| Compound | Space group | Theory | Result | experimental value |
|---|---|---|---|---|
| tetragonal Fe6La2SrSi6 | I4/mmm, no. 139 | r²SCAN | ΔE_hull 57 meV per atom; cohesive energy of the solid 4.78 eV/atom; N(E_F) 0.48 per eV per atom; band-structure Sommerfeld coefficient γ_band 16.9 mJ/(mol K²); ρ_calc 5.56 g/cc | - |
| Pd8SiBi2 | C2/m | r²SCAN | ΔE_hull 54 meV per atom; cohesive energy of the solid 4.15 eV/atom; N(E_F) 0.37 per eV per atom; band-structure Sommerfeld coefficient γ_band 9.5 mJ/(mol K²); ρ_calc 11.6 g/cc; ΔE_f with SOC -0.289 eV/atom | - |
| USi2 | I41/amd | r²SCAN | ΔE_hull 11 meV per atom; cohesive energy of the solid 5.35 eV/atom; N(E_F) 0.68 per eV per atom; band-structure Sommerfeld coefficient γ_band 4.83 mJ/(mol K²); ρ_calc 8.71 g/cc; ΔE_f with SOC -0.431 eV/atom | density = 8.98 g/cm³ (α (θ), tetragonal), formation enthalpy = -131 kJ/mol, or -0.451 eV/atom (direct-reaction calorimetry) |
| tetragonal RuWTa4 | P4/mmm, no. 123 | r²SCAN | ΔE_hull 0.0 meV per atom; cohesive energy of the solid 7.94 eV/atom; N(E_F) 0.51 per eV per atom; band-structure Sommerfeld coefficient γ_band 7.20 mJ/(mol K²); ρ_calc 16.61 g/cc; ΔE_f with SOC -0.264 eV/atom | - |
| rhombohedral Ga2Zn2Au2Ca | R-3m, no. 166 | r²SCAN | ΔE_hull 53 meV per atom; cohesive energy of the solid 2.92 eV/atom; N(E_F) 0.31 per eV per atom; band-structure Sommerfeld coefficient γ_band 5.11 mJ/(mol K²); ρ_calc 8.69 g/cc; ΔE_f with SOC -0.432 eV/atom | - |
| tetragonal RuNi2Mo | I-4m2, no. 119 | r²SCAN | ΔE_hull 48 meV per atom; cohesive energy of the solid 5.31 eV/atom; N(E_F) 0.85 per eV per atom; band-structure Sommerfeld coefficient γ_band 8.04 mJ/(mol K²); ρ_calc 10.44 g/cc | - |
| Fe4Rh2GaSi | P-4m2 | r²SCAN | ΔE_hull 66 meV per atom; cohesive energy of the solid 4.98 eV/atom; N(E_F) 0.60 per eV per atom; band-structure Sommerfeld coefficient γ_band 11.36 mJ/(mol K²); ρ_calc 8.84 g/cc | - |
| Ti4Sb2N | I4/mmm | r²SCAN | ΔE_hull 59 meV per atom; cohesive energy of the solid 5.00 eV/atom; N(E_F) 0.66 per eV per atom; band-structure Sommerfeld coefficient γ_band 10.85 mJ/(mol K²); ρ_calc 6.17 g/cc; ΔE_f with SOC -0.911 eV/atom | - |
| rhombohedral AlMo2C | R3m, no. 160 | r²SCAN | ΔE_hull 77 meV per atom; cohesive energy of the solid 5.78 eV/atom; N(E_F) 0.45 per eV per atom; band-structure Sommerfeld coefficient γ_band 4.28 mJ/(mol K²); ρ_calc 7.25 g/cc | - |
| Pd8In2Ge | Immm | r²SCAN | ΔE_hull 58 meV per atom; cohesive energy of the solid 4.23 eV/atom; N(E_F) 0.35 per eV per atom; band-structure Sommerfeld coefficient γ_band 8.9 mJ/(mol K²); ρ_calc 10.76 g/cc | - |
| tetragonal SnTaTi2 | P4/mmm, no. 123 | r²SCAN | ΔE_hull 28 meV per atom; cohesive energy of the solid 5.42 eV/atom; N(E_F) 0.62 per eV per atom; band-structure Sommerfeld coefficient γ_band 5.84 mJ/(mol K²); ρ_calc 9.07 g/cc; ΔE_f with SOC -0.270 eV/atom | - |
| trigonal V2BaSbO8 | P-3, no. 147 | r2SCAN+U | ΔE_hull 97 meV per atom; N(E_F) 0.20 per eV per atom; band-structure Sommerfeld coefficient γ_band 5.6 mJ/(mol K²); ρ_calc 4.39 g/cc; ΔE_f with SOC -2.361 eV/atom | - |
| cubic Pt3SrO4 | Pm-3n, no. 223 | r²SCAN | ΔE_hull 54 meV per atom; cohesive energy of the solid 4.99 eV/atom; N(E_F) 0.13 per eV per atom; band-structure Sommerfeld coefficient γ_band 2.56 mJ/(mol K²); ρ_calc 12.08 g/cc; ΔE_f with SOC -1.205 eV/atom | - |
| tetragonal Al3PdRh2 | P4/mmm, no. 123 | r²SCAN | ΔE_hull 31 meV per atom; cohesive energy of the solid 5.35 eV/atom; N(E_F) 0.31 per eV per atom; band-structure Sommerfeld coefficient γ_band 4.38 mJ/(mol K²); ρ_calc 8.01 g/cc | - |
| rhombohedral InRh4Sc3 | R-3m, no. 166 | r²SCAN | ΔE_hull 12 meV per atom; cohesive energy of the solid 5.53 eV/atom; N(E_F) 0.20 per eV per atom; band-structure Sommerfeld coefficient γ_band 3.84 mJ/(mol K²); ρ_calc 8.36 g/cc | - |
| monoclinic PtBa5N | C2/c, no. 15 | r²SCAN | ΔE_hull 77 meV per atom; cohesive energy of the solid 3.46 eV/atom; N(E_F) 0.56 per eV per atom; band-structure Sommerfeld coefficient γ_band 9.17 mJ/(mol K²); ρ_calc 4.19 g/cc; ΔE_f with SOC -0.486 eV/atom | - |
| rhombohedral Co9WVTi | R3m, no. 160 | r²SCAN | ΔE_hull 79 meV per atom; cohesive energy of the solid 5.01 eV/atom; N(E_F) 0.87 per eV per atom; band-structure Sommerfeld coefficient γ_band 24.7 mJ/(mol K²); ρ_calc 10.04 g/cc; ΔE_f with SOC -0.015 eV/atom | - |
| hexagonal Ni3Zr2Ge | P63/mmc, no. 194 | r²SCAN | ΔE_hull 100 meV per atom; cohesive energy of the solid 5.42 eV/atom; N(E_F) 0.77 per eV per atom; band-structure Sommerfeld coefficient γ_band 10.80 mJ/(mol K²); ρ_calc 8.31 g/cc | - |
| tetragonal Pd5FeTe | P4/mmm, no. 123 | r²SCAN | ΔE_hull 27 meV per atom; cohesive energy of the solid 4.14 eV/atom; N(E_F) 0.54 per eV per atom; band-structure Sommerfeld coefficient γ_band 8.96 mJ/(mol K²); ρ_calc 10.2 g/cc; ΔE_f with SOC -0.209 eV/atom | - |
| Ti5Fe3 | P4/mmm | r²SCAN | ΔE_hull 47 meV per atom; cohesive energy of the solid 4.80 eV/atom; N(E_F) 0.72 per eV per atom; band-structure Sommerfeld coefficient γ_band 13.60 mJ/(mol K²); ρ_calc 6.16 g/cc | - |
| Ti4SnON2 | P-6m2 | r²SCAN | ΔE_hull 52 meV per atom; cohesive energy of the solid 6.03 eV/atom; N(E_F) 0.53 per eV per atom; band-structure Sommerfeld coefficient γ_band 9.92 mJ/(mol K²); ρ_calc 6.12 g/cc; ΔE_f with SOC -1.725 eV/atom | - |
| Sc6RhIn3 | P21/m | r²SCAN | ΔE_hull 72 meV per atom; cohesive energy of the solid 4.22 eV/atom; N(E_F) 0.60 per eV per atom; band-structure Sommerfeld coefficient γ_band 14.1 mJ/(mol K²); ρ_calc 5.51 g/cc | - |
| orthorhombic Al3Cu8Y3 | Immm, no. 71 | r²SCAN | ΔE_hull 61 meV per atom; cohesive energy of the solid 4.19 eV/atom; N(E_F) 0.49 per eV per atom; band-structure Sommerfeld coefficient γ_band 16.2 mJ/(mol K²); ρ_calc 6.24 g/cc | - |
| tetragonal Au2Cu | I4/mmm, no. 139 | r²SCAN | ΔE_hull 0.0 meV per atom; cohesive energy of the solid 3.63 eV/atom; N(E_F) 0.28 per eV per atom; band-structure Sommerfeld coefficient γ_band 1.95 mJ/(mol K²); ρ_calc 16.27 g/cc; ΔE_f with SOC -0.054 eV/atom | - |